Calculated properties

## Li2AlO2F (P-3m1)
r2SCAN results
theoretical energy gap: 7.73 eV

## Cr2SeS2 (C2/m)
r²SCAN+rVV10 results
theoretical energy gap: 0.10 eV

## LiGeAsTe3 (P3m1)
HSE06 results
theoretical energy gap: 0.90 eV

## wurtzite GaP (P63mc)
LDA results
theoretical energy gap: 1.27 eV
expt.: GaP (P63mc): band gap = 2.19 eV (nanostructure, film, 10 K, photoluminescence excitation)